1. SrHg2Cl6 (C2/m): hybrid DFT (HSE06) theoretical band gap 3.44 eV
2. MgCd2As2 (I41/acd): r²SCAN+rVV10 theoretical band gap 0.49 eV
3. La4N5Sr (Immm): hybrid DFT (HSE06) theoretical band gap 0.00 eV
4. Rb2Se2Te (Cmc21): GW (G₀W₀@r²SCAN) theoretical band gap 1.86 eV
5. C12H19Cl3N2O (P1): hybrid DFT (HSE06) theoretical band gap 4.63 eV
6. Cu2Se4SnZn (I-42m): hybrid DFT (HSE06) theoretical band gap 0.62 eV [expt.: Cu2Se4SnZn (kesterite, I-4): band gap = 1.0 eV (approximate value)]
7. GeK3Te3 (C2/c): DD-RSH-CAM with spin-orbit coupling theoretical band gap 2.51 eV
8. Mg3Al3N5 (P21/c): hybrid DFT (HSE06) theoretical band gap 3.40 eV
9. Ge3Mo5 (I4/mcm), +1.5% [001] uniaxial strain: HISS theoretical band gap 0.00 eV [expt.: unstrained Ge3Mo5 (I4/mcm): band gap = 0 eV (metallic, no gap)]
10. BaPt2Cu (R-3m): DFT (r2SCAN) theoretical band gap 0.00 eV
11. β-PbO (Pbcm), +1.6% uniaxial strain along [001]: DFT (LDA) theoretical band gap 2.08 eV [expt.: unstrained PbO (orthorhombic, Pbcm): band gap = 2.7 eV (indirect)]
12. C2HfSc2 (Immm): DFT (LDA) theoretical band gap 0.00 eV
13. Mg2Ga2Te5 (P-3m1): r²SCAN+rVV10 theoretical band gap 0.44 eV
14. AlB2-type B2Zr (P6/mmm), +2.25% [11-20]/[1-100] shear strain: HSE12+SOC theoretical band gap 0.00 eV
15. O2SrZn (R-3m), +2.4% biaxial strain parallel to (0001): DFT (r2SCAN) theoretical band gap 2.68 eV [expt.: O2SrZn (Pnma): band gap = 3.95 eV (nanostructure, optical absorption edge)]
16. OTeTh (P4/nmm): GW (G₀W₀@HSE06) theoretical band gap 2.09 eV [expt.: optical gap = 1.45 eV (at an unstated temperature, by optical absorption, on a single crystal)]
17. FeLa2MgS6 (R-3): BEEF-vdW theoretical band gap 0.00 eV
18. AlCaCl5 (C2/c): hybrid DFT (HSE06) theoretical band gap 6.43 eV
19. CaCdF6Pb (P3m1): G0W0 with spin-orbit coupling theoretical band gap 6.36 eV
20. C3Ca3Se (Cmmm), +0.5% [010] uniaxial strain: DSH theoretical band gap 1.50 eV
21. C4H7N5O (P-1): r²SCAN+rVV10 theoretical band gap 2.91 eV
22. Hg3SSeTe (Imm2), using the Cd3SSeTe cell parameters: sX-LDA theoretical band gap 0.00 eV
23. Br3CsCu2 (Cmcm): r²SCAN+rVV10 theoretical band gap 1.88 eV [expt.: optical gap = 3.89 eV (powder, photoluminescence excitation peak at room temperature)]
24. C7H3Br2N (C2/m): hybrid DFT (HSE06) theoretical band gap 4.13 eV